{"formula": "ScAgSe₂", "sg": "P3̄m1, No. 164", "case": "at 1 GPa", "xc": "PET-OMAD-S (machine-learned potential)", "mean lattice thermal conductivity at 300 K [W/(m K)]": 1.149, "lattice thermal conductivity across the c axis at 300 K [W/(m K)]": 1.278, "lattice thermal conductivity along the c axis at 300 K [W/(m K)]": 0.892, "mean lattice thermal conductivity at 300 K with a single isotope of each element [W/(m K)]": 1.152}
{"formula": "ordered Ga₀.₇₅Al₀.₂₅N", "sg": "P4̄3m, No. 215", "case": "+1.6% biaxial strain in the (001) plane", "xc": "PET-OMat-S (machine-learned potential)", "mean lattice thermal conductivity at 300 K [W/(m K)]": 94.94, "lattice thermal conductivity across the c axis at 300 K [W/(m K)]": 95.72, "lattice thermal conductivity along the c axis at 300 K [W/(m K)]": 93.38, "mean lattice thermal conductivity at 300 K with a single isotope of each element [W/(m K)]": 102.5}
{"formula": "zincblende CdS", "xc": "GGA-PBEsol", "mean lattice thermal conductivity at 300 K [W/(m K)]": 15.72, "mean lattice thermal conductivity at 300 K with a single isotope of each element [W/(m K)]": 16.62, "experiment": "CdS (P63mc): thermal conductivity = 16 W/(m K) (300 K)"}
{"formula": "B4 MgSe", "xc": "PET-OMat-S (machine-learned potential)", "mean lattice thermal conductivity at 300 K [W/(m K)]": 19.05, "lattice thermal conductivity across the c axis at 300 K [W/(m K)]": 17.99, "lattice thermal conductivity along the c axis at 300 K [W/(m K)]": 21.16, "mean lattice thermal conductivity at 300 K with a single isotope of each element [W/(m K)]": 20.49}